DFT results

According to r2SCAN+rVV10, C$_{36}$H$_{42}$O$_2$ (P-1, #2) has an energy above hull of 99 meV/atom, a cohesive energy of 4.90 eV/atom and a density of 1.33 g/cm³.
According to r²SCAN, intermetallic Ca$_2$NiAl$_3$ (R-3m, #166) has a states at the Fermi level of 0.50 per eV per atom.
According to r2SCAN shifted to the HSE06 gap, Ba3Ga3N5 (C2/c) has a theoretical onset above band gap of 0.18 eV, an onset of direct absorption at 10 per μm of 3.41 eV, a direct absorption at 589 nm of 0.00 per μm and an efficiency of an ideal solar cell 0.5 μm thick by direct absorption of 8.1 %.
At the r2SCAN with HSE06 band edges level, the Zn vacancy (VZn) in zinc oxide (ZnO) (P6$_3$mc, #186) (site 2b at 1/3 2/3 0.83, in the growth that favours it most) (remark: further charges may be stable) shows a formation energy with Fermi level at valence band top (charge +2) of 4.26 eV, a formation energy with Fermi level at valence band top (charge +1) of 4.81 eV, a formation energy with Fermi level at valence band top (charge 0) of 4.78 eV, a formation energy with Fermi level at valence band top (charge -1) of 5.01 eV and a formation energy with Fermi level at valence band top (charge -2) of 6.71 eV.
At the r²SCAN level, Ba$_5$Ge$_3$F (I4/mcm, #140) shows an elastic constant (C11) of 54.7 GPa, an elastic constant (C12) of 18.2 GPa, an elastic constant (C13) of 19.8 GPa, an elastic constant (C33) of 45.2 GPa, an elastic constant (C44) of 21.4 GPa and an elastic constant (C66) of 13.3 GPa.
At the r²SCAN level, gallium tin oxide (Ga$_2$SnO$_4$) (Ama2, #40) shows a mean Bader basin volume (Ga) of 9.1 Å³, a mean Bader basin volume (Sn) of 24.0 Å³ and a mean Bader basin volume (O) of 15.6 Å³.
According to r2SCAN+rVV10, indium hafnium selenide (InHfSe$_2$) (R3m, #160) has a nearest neighbours (Hf–Se) of 2.66 Å and a nearest neighbours (In–Se) of 3.39 Å.
According to r²SCAN, chalcopyrite zinc germanium nitride (temperature: 300, carriers: electrons, doping: 19) has a ratio of the best axis's peak power factor with electrons at 300 K by AMSET to the worst axis's at that doping of 1.0, a peak figure of merit with electrons at 300 K for an assumed lattice of 0.16, an electrons' deformation potential of 6.7 eV, an electronic permittivity, as AMSET was given it of 5.7, a static permittivity, as AMSET was given it of 10.2 and a polar phonon's effective energy of 80 meV.
At the r2SCAN with spin–orbit coupling level, gallium tantalum bromide (GaTaBr$_6$) (C2/m, #12) shows a valence spin splitting of 0.00 meV, a valence spin splitting coefficient α of 0.00 eV Å, a conduction spin splitting of 0.00 meV and a conduction spin splitting coefficient α of 0.00 eV Å.
At the r2SCAN+rVV10 with HSE06 band edges level, a Hf substitutional on Sc (HfSc) in scandium(III) telluride (Sc$_2$Te$_3$) (Fddd, #70) (site 16g at 0.12 0.12 0.04, in the growth that favours it most) shows a formation energy with Fermi level at valence band top (charge +1) of -0.37 eV and a formation energy with Fermi level at valence band top (charge 0) of 0.21 eV.
According to HSE06, promethium gadolinium nitride (PmGd$_2$N$_3$) (P-3m1, #164) (remark: 4f levels left out) has a theoretical least direct gap of 0.56 eV.
At the r2SCAN+rVV10 level, AgVP$_2$Se$_6$ (P1, #1) (remark: without LO-TO splitting) shows a top optical phonon of 498 cm⁻¹. Experimentally, AgVP2Se6 (C2) has a highest zone-centre phonon of 511 cm⁻¹ (295 K, Raman scattering).
At the r²SCAN level, ordered SrSe$_{0.8}$Te$_{0.2}$ (Immm, #71) (+2.4% uniaxial strain along [001]) shows a lattice constant a of 4.447 Å, a lattice constant b of 6.364 Å, a lattice constant c of 23.04 Å, a density of 4.489 g/cm³, a mean distance to the nearest neighbour of 3.155 Å and a shortest distance from Te to its first shell of neighbours of 3.182 Å.
According to r2SCAN+rVV10, rubidium thallium sulfide (RbTlS$_4$) (P1, #1) has an energy of formation of -0.5 eV per atom.
At the HSE06 level, sodium disulfide (NaS) (Cmce, #64) (+1.5% shear strain between [100] and [010]) shows a theoretical band gap of 2.9 eV.
At the GGA-PBEsol level, TiNiSi-type MnCoGe shows an electron phonon coupling lambda (carriers by spin, minority) of 0.59 and a transport electron phonon coupling (carriers by spin, minority) of 0.60.
At the r²SCAN level, intermetallic Ti$_2$Ta$_3$Ru (P6$_3$/mmc, #194) shows a quadrupole coupling size (Ta) of 645 MHz, a highest NQR line (Ta) of 138 MHz, a field gradient Vzz (Ru) of 5.03 ×10²¹ V/m², a field gradient's asymmetry (Ru) of 0.00, a quadrupole coupling size (Ru) of 56.0 MHz and a highest NQR line (Ru) of 16.8 MHz.
According to r²SCAN, TiRhIrPt (Pmmm) has a reflectance (450 nm) of 68 %, a reflectance (550 nm) of 64 %, a reflectance (633 nm) of 65 % and a reflectance (650 nm) of 65 %.
At the GGA-PBEsol level, Cd$_3$Mg$_2$Se$_4$Te (Imm2, #44) shows a transverse speed of sound in a polycrystal of 1.751 km/s and an elastic Debye temperature of 192.3 K.
According to r²SCAN, sodium scandium chromium sulfide (Na$_2$ScCrS$_4$) (P2/m, #10) has a quadrupole coupling size (Cr) of 2.74 MHz and a highest NQR line (Cr) of 1.41 MHz.
At the r²SCAN level, intermetallic Nb$_6$Cr$_5$Al (Immm, #71) shows a nearest neighbours (Nb–Cr) of 2.65 Å and a nearest neighbours (Nb–Al) of 2.74 Å.
At the r²SCAN level, lanthanum niobium rhodium arsenide (La$_2$NbRh$_4$As$_3$) (P-4m2, #115) shows a mean Bader charge (La) of 1.55 e, a mean Bader charge (Nb) of 1.06 e, a mean Bader charge (Rh) of -0.68 e and a mean Bader charge (As) of -0.48 e.
At the LDA level, cadmium lead selenide (Cd$_3$PbSe$_4$) (R3m, #160) shows an energy of formation of -0.4 eV per atom.
At the r²SCAN level, Br in an interstitial position (Br$_{i}$) in amorphous Zr$_2$Al$_2$O$_7$ (mean over sites, Fermi level at the valence band's top, against solid Br2) (remark: the same calculation in HSE06 failed its lab check; a learned potential made the glass) shows a formation energy (charge +1) of 1.79 eV, a formation energy (charge 0) of 3.11 eV and a formation energy (charge -1) of 3.98 eV.
At the r²SCAN level, BaYAuSi3 (Fmmm) shows a states at the Fermi level per eV per atom of its element (Ba 5d) of 0.75, a states at the Fermi level per eV per atom of its element (Y 4d) of 1.01, a states at the Fermi level per eV per atom of its element (Au 5d) of 0.067 and a states at the Fermi level per eV per atom of its element (Si 3p) of 0.20.
At the HSE06+D3(BJ) level, antimonselite (antimony triselenide) shows a theoretical band gap of 1.4 eV. Experiment gives it a band gap of 1.2 eV (300 K).
According to r²SCAN, an intermetallic Pt$_2$Ga$_3$(01-11) slab (P-3m1, #164) has a surface energy of 0.9 J/m².
At the r²SCAN level, intermetallic Y$_8$Ni$_2$Ru (C2/m, #12) shows a net moment of 0.0 μB per atom.
According to r²SCAN, intermetallic AgAu$_6$Al$_2$ (Amm2, #38) has a volume of 18 Å³ per atom.
According to r2SCAN+rVV10, manganese hafnium telluride (MnHfTe$_4$) (P2/m, #10) has a field gradient Vzz (Mn) of 1.78 ×10²¹ V/m², a field gradient's asymmetry (Mn) of 0.25, a quadrupole coupling size (Mn) of 14.2 MHz, a highest NQR line (Mn) of 4.21 MHz, a field gradient Vzz (Hf) of -7.35 ×10²¹ V/m² and a field gradient's asymmetry (Hf) of 0.94.
At the r²SCAN level, intermetallic Y$_5$Ru$_4$Pd (P4/mmm, #123) shows a states at the Fermi level of 0.49 per eV per atom.
According to r2SCAN+rVV10, copper manganese tin telluride (Cu$_2$MnSnTe$_4$) (I-42m, #121) has a bulk over shear modulus of 2.64, a longitudinal sound speed of 3.63 km/s, a transverse sound speed of 1.82 km/s, a mean sound speed of 2.04 km/s, a Debye temperature of 198 K and a minimum lattice thermal conductivity of 0.43 W/(m K).